According to r²SCAN, the Rb₂NiAs₂(100) surface (#63) (spin polarization neglected) (remark: perhaps lowered by a distortion) has a γ_surf of 0.33 J/m2.
According to r2SCAN+rVV10, C₂₁H₃₀AgF₆Sb (#146) has an energy above hull (E_hull) of 124 meV atom⁻¹, a cohesive energy of 4.49 eV/atom, a volumetric mass density of 2.04 g/cm3 and a formation energy per atom including spin-orbit coupling of -0.364 eV/atom.
At the r2SCAN+U shifted to the HSE06 gap level, CaMn2(PO4)2 (C2/c) shows a RI (long-wavelength limit) of 1.66, an optical permittivity ε_opt of 2.76, a RI at 589 nm of 1.68, a birefringence Δn at long wavelengths of 0.010, a 589 nm birefringence of 0.011 and a constringence of 62.
At the r²SCAN level, Mg₂Au₃ (#139) shows a G of 29.9 GPa, an E of 81.7 GPa, a Poisson's ratio of 0.37, a volumetric mass density of 12.1 g/cm3, a bulk modulus of 100 GPa and a Ranganathan–Ostoja-Starzewski anisotropy index of 5.0.
At the r²SCAN level, Ca3La2Ru2 (C2/m) shows an energy width ΔE of the hyperbolic window of 0.00 eV and an average imaginary part of the interband relative permittivity (800–2500 nm) of 27.
At the HSE06 level, an interstitial H atom in calcium magnesium metasilicate (#15) shows an E(+/-) - E_VBM of 4.04 eV and an E_CBM - E(+/-) of 2.46 eV.
According to r²SCAN, YNiAl (#189) has a Drude plasma frequency of 4.1 eV, an rms Fermi velocity √⟨v_F²⟩ of 0.39 ×10⁶ m/s, a N(EF) for both spins of 0.78 per eV per atom, an electron–phonon coupling constant λ of 0.55, a λtr of 0.58 and a phonon energy at which the cumulative transport electron-phonon coupling reaches half its total of 16 meV.
According to r²SCAN, K₂AgAuH₆ (#139) has an electron effective mass m* of 0.35 m_0.
At the r²SCAN level, EuIrSn₂ (#63) shows a G of 41.8 GPa, an E of 107 GPa, a Poisson's ratio of 0.27, a volumetric mass density of 10.4 g/cm3, a bulk modulus of 74.5 GPa and a Ranganathan–Ostoja-Starzewski anisotropy index of 0.87.
At the r²SCAN level, Mg₃MnN₄ (#31) (T/K = 300) shows a size of cubic forces relative to harmonic forces in per cent for classical thermal motion of 16, a percentage of the inverse lifetime of heat-carrying phonons due to four-phonon collisions of 4 and a percentage contribution of tunneling to thermal conductivity of 2.
According to r²SCAN, alpha2-trititanium aluminide has a mean atomic volume of 16.6 Å3/atom. In experiments on it, the volume is 16.72 Å³/atom (300 K, diffraction).
At the r2SCANh level, Sc2TiO5 (Cmcm) shows a magnetic moment per atom of 0.00 Bohr magnetons per atom.
According to r²SCAN, LaRu2Ge2 (I4/mmm) has a (1/ρ)(dρ/dT) at room temperature of 0.36 % per K, an electrical resistivity at 77 K of 3.3 μΩ·cm, a ρ_wire (8 nm, 300 K, best of three axes) of 21 μΩ·cm, a current-weighted carrier mean free path ℓ (300 K) of 9.3 nm, a Drude relaxation time at room temperature of 16 fs and an electronic thermal conductivity κe at room temperature estimated using the Wiedemann-Franz law of 38 W/(m·K).
According to r²SCAN, Y3Rh7Pt2 (R-3m) has a D(EF) of 0.66 per eV per atom.
At the r2SCAN + SOC level, holes in BaSrTa₂O₇ (#71) shows a Seebeck coefficient α for a doping density of 1e+18/cm³ at 900 K of 769 μV/K, a Seebeck coefficient α for a doping density of 1e+19/cm³ at 900 K of 571 μV/K, a Seebeck coefficient α for a doping density of 1e+20/cm³ at 900 K of 373 μV/K and a Seebeck coefficient α for a doping density of 1e+21/cm³ at 900 K of 182 μV/K.
According to r²SCAN, InTaO₃ (#12) has an electron effective mass m* of 0.67 m_0.
At the r2SCAN and r2SCAN+rVV10 level, cadmium sulphide (#160) shows a no of 2.330 and a nc of 2.337. As measured, CdS (greenockite, P63mc) has a refractive index of 2.529 (at 589 nm, along c, 293 K). As measured, CdS (hexagonal, P63mc) has a refractive index of 2.506 (at 589 nm, in the basal plane, 298 K).
According to r²SCAN, Mg₂ZnO₃ (#139) has an orientation-averaged phonon thermal conductivity at room temperature of 21.20 W/(m·K), an in-plane (⊥ c) lattice thermal conductivity at room temperature of 24.16 W/(m·K) and an average lattice thermal conductivity of the isotopically pure crystal at room temperature of 21.93 W/(m·K).
At the r²SCAN level, the LaMg₅Ga₂(103) surface (#71) shows a work function φ of 3.96 eV.
At the r²SCAN level, Ag₅In₂ (#66) shows an Ag 4d orbital occupancy per atom of 9.8, a centre of gravity of the occupied Ag 4d states with respect to the Fermi energy of -5.05 eV, an In 5s orbital occupancy per atom of 1.4, a centre of gravity of the occupied In 5s states with respect to the Fermi energy of -5.55 eV, an In 5p orbital occupancy per atom of 2.4 and a centre of gravity of the occupied In 5p states with respect to the Fermi energy of -3.05 eV.
According to r2SCAN+rVV10 with HSE06 band edges, Zn-site Li in Ba₂ZnSb₂ (#72) (in the growth environment that most promotes this defect) has a defect formation enthalpy with the Fermi energy at midgap of -0.05 eV.
According to r2SCAN+rVV10, NaSmSe₂ (#166) has an energy offset between the first and second valence bands of 0.00 eV.
At the revPBE level, antiferroelectric potassium cyanide (remark: in the model cell's axes, which needn't be the real crystal's) shows a C11 of 20.9 GPa, a C12 of 4.3 GPa, a C13 of 11.0 GPa, a C33 of 29.6 GPa, a C44 of 1.0 GPa and a C66 of 4.8 GPa.
At the r2SCAN+rVV10 level, CsAsS₂ (#15) shows a magnitude of the As quadrupole coupling constant of 132 MHz, an As NQR frequency ν_NQR (highest line) of 73.4 MHz, an EFG tensor eigenvalue Vzz for S of 14.2 ×10²¹ V/m², a ηQ(S) of 0.87, a magnitude of the S quadrupole coupling constant of 23.9 MHz and a S NQR frequency ν_NQR (highest line) of 13.4 MHz.
At the r2SCAN+rVV10 level, Rb₄PtO₂ (#166) shows a formation energy of -0.93 eV/atom.
At the r2SCAN+rVV10 level, the hexagonal Pt₂B(0001)/rock-salt MgO(100) interface, lattice match 2 (remark: this method failed a lab check: work of separation) shows an interface separation energy of 0.878 J/m2.
According to HSE06, KTlS₂ (#187) has a volumetric mass density of 4.113 g/cm3, an average nearest-neighbor distance ⟨dNN⟩ of 2.678 Å, a lattice parameter a of 5.086 Å, a cell parameter along the c axis of 5.543 Å and a mean bond length between the K site and its 6 nearest neighbours of 3.405 Å.
According to r²SCAN, Zn₁₁In₃ (#71) has a ρλ along the worst axis of 9.32 ×10⁻¹⁶ Ω m².
According to r2SCAN+rVV10, GeSiS (P2221) has a volumetric mass density of 3.31 g/cm3, a signed distance to the hull of all other phases (positive above) of 32 meV atom⁻¹ and a cohesive energy of 4.33 eV/atom.
At the r²SCAN level, Sr4Zr3TiO12 (P-1) shows an energy above hull (E_hull) of 14 meV atom⁻¹, a cohesive energy of 6.69 eV/atom and a volumetric mass density of 5.35 g/cm3.
At the r2SCAN+U level, ZnIn₂CrF₆ (#139) shows an energy above hull (E_hull) of 99 meV atom⁻¹ and a volumetric mass density of 5.20 g/cm3.
At the r2SCAN+D3(BJ) level, yttrium indium oxide (#62) (ε_biax = -1.6% in the (010) plane) shows a lowest optical phonon frequency at Γ (imaginary shown as negative) of 67.43 cm^-1, a mean clamped-ion dielectric constant of 4.184 and a long-wavelength index of refraction (isotropic average) of 2.045.